First-principles data

Q: What does r2SCAN+U give for the (001) face of orthorhombic WOF₃ in P2₁2₁2₁, #19 (terminated by half a layer of F over W, from the bulk band edges)?
A: The conduction band minimum below the vacuum level is 6.03 eV.

Task: estimate the PET-OMAD-S (machine-learned potential) result for CaTiN2 in Pmmn.
Answer: heat of formation -1.56 eV per atom

Task: estimate the r2SCAN+rVV10 result for Ta₂N(101̄0) [P3̄1m]/CaNb₂O₆(010) [Pbcn] (remark: this method failed a lab check: work of separation).
Answer: work of separation (WoS) 2.86 J/m^2

Q: What does DFT (r2SCAN) give for tetragonal Ni₂BiS in I4̄2d, #122?
A: The mean atoms-in-molecules (AIM) charge on Ni is 0.12 e, the mean atoms-in-molecules (AIM) charge on Bi is 0.47 e and the mean atoms-in-molecules (AIM) charge on S is -0.71 e.

Q: What does hybrid DFT (HSE06) give for orthorhombic Mg₂PdO₄ in Cmmm, #65?
A: The calculated energy band gap is 3.51 eV.

Q: What does DFT (r2SCAN) give for cubic Mg₆ZrO₈ in Fm3̄m, #225?
A: The mean atoms-in-molecules (AIM) charge on Mg is 1.75 e, the mean atoms-in-molecules (AIM) charge on Zr is 2.54 e and the mean atoms-in-molecules (AIM) charge on O is -1.63 e.

Task: estimate the DFT (r2SCAN) result for hexagonal TiNb in P6̄m2, #187 (3 + 3 superlattice).
Answer: mass density 6.535 g cm⁻³, ⟨d_NN⟩ 2.885 angstrom, unit-cell parameter a 2.902 angstrom, lattice parameter c 14.72 angstrom, mean Ti–neighbor distance (12 nearest neighbors) 2.903 angstrom and mean Nb–neighbor distance (12 nearest neighbors) 2.969 angstrom

Task: estimate the PBEsol+U result for monoclinic Sr₂Co(BO₃)₂ in C2/m, #12 (remark: without LO-TO splitting).
Answer: highest optical phonon frequency at Γ 1240 cm^-1

Task: estimate the r2SCAN+rVV10 result for La₂O₂Se(0001) [P3̄m1]/Ta₃N₅(023) [Cmcm].
Answer: work of separation (WoS) 1.28 J/m^2, shortest nearest-neighbour distance across the interface 2.03 angstrom and interface dipole -1.99 eV

Q: What does r2SCAN+U give for rhombohedral NiP₂O₇ in R3̄, #148?
A: The G-modulus is 65.6 GPa, the tensile modulus is 159 GPa, the Poisson's ratio is 0.21, the mass density is 3.33 g cm⁻³, the inverse volume compressibility is 83.8 GPa and the universal anisotropy is 0.78.

Q: What does DFT (r2SCAN) give for U2PS in R-3m?
A: The product of resistivity and electron mean free path along the least favourable axis is 16.3 ×10⁻¹⁶ Ω m² and the current spin polarization is -55 %.

Q: What does B3LYP give for BeZn3Te3S in Cm?
A: The calculated direct band gap is 2.845 eV.

Task: estimate the HSE12 result for orthorhombic SrO₂ in Cmcm, #63.
Answer: calculated direct band gap 5.352 eV

Task: estimate the r2SCAN+rVV10 result for AgInSe₂(110) [I4̄2d]/InAs(110) [F4̄3m] (remark: not checked against measurements).
Answer: valence band offset E_v(film) − E_v(substrate) -0.28 eV and conduction band offset E_c(film) − E_c(substrate) 0.03 eV

Q: What does Hartree-Fock give for c-Zr₃N₄ (+1% biaxial strain in the (001) plane)?
A: The volume is 11.9 A^3/atom.
Experimentally, unstrained Zr3N4 (I-43d) has a volume of 10.94 Å³/atom (diffraction).

Q: What does r2SCAN+U give for orthorhombic ZnAlVO₄ in Imma, #74?
A: The energy above the ground-state hull is 20 meV/atom and the mass density is 4.89 g cm⁻³.

Q: What does HSE06 with spin–orbit coupling give for tetragonal GeTe₂ in I4̄2d, #122?
A: The conductivity-to-relaxation-time ratio (undoped, a direction, 300 K) is 8.5e-06 ×10¹⁸ per Ω m s, the conductivity-to-relaxation-time ratio (undoped, a direction, 600 K) is 0.0094 ×10¹⁸ per Ω m s, the conductivity-to-relaxation-time ratio (undoped, a direction, 900 K) is 0.13 ×10¹⁸ per Ω m s, the relaxation-time-normalized electrical conductivity of the undoped crystal parallel to the c axis at room temperature is 1.2e-05 ×10¹⁸ per Ω m s, the relaxation-time-normalized electrical conductivity of the undoped crystal parallel to the c axis at 600 K is 0.011 ×10¹⁸ per Ω m s and the relaxation-time-normalized electrical conductivity of the undoped crystal parallel to the c axis at 900 K is 0.14 ×10¹⁸ per Ω m s.

Q: What does DFT (r2SCAN) give for Sc2InGaN4 in Cmmm (+3.6% biaxial strain in the (100) plane)?
A: The unit-cell parameter a is 6.246 angstrom, the b-axis lattice constant is 9.414 angstrom, the lattice parameter c is 3.263 angstrom, the mass density is 5.721 g cm⁻³, the ⟨d_NN⟩ is 2.233 angstrom and the minimum first-shell distance around Sc is 2.259 angstrom.

Q: What does r2SCAN with HSE06 band edges give for Sn_As in skutterudite CoAs₃ in Im3̄, #204?
A: The (0/-) acceptor level above the valence band is 0.00 eV and the (0/-) acceptor level below the conduction band is 0.61 eV.

Task: estimate the DFT (r2SCAN) result for tetragonal La₃Y₄ in I4/mmm, #139.
Answer: d_NN(Y–Y) 3.62 angstrom, shortest La–Y bond length 3.64 angstrom and d_NN(La–La) 3.71 angstrom

Q: What does DFT (r2SCAN) give for Ta4VW3 in Pmmm?
A: The product of resistivity and electron mean free path along the least favourable axis is 16.0 ×10⁻¹⁶ Ω m².

Task: estimate the hybrid DFT (HSE06) result for monoclinic BeZnSe₂ in Cm, #8 (+0.8% uniaxial strain along [010]).
Answer: unit-cell parameter a 12.65 angstrom, b-axis lattice constant 3.845 angstrom, lattice parameter c 6.662 angstrom, mass density 4.830 g cm⁻³, ⟨d_NN⟩ 2.290 angstrom and minimum first-shell distance around Be 2.219 angstrom

Task: estimate the DFT (r2SCAN) result for the (202̄1) face of hexagonal Zr₃O in P6₃22, #182.
Answer: E_vac − E_F 3.17 eV

Task: estimate the r2SCAN+U+rVV10 result for SrVI4 in C2/m.
Answer: volume magnetization μ_0M 0.15 T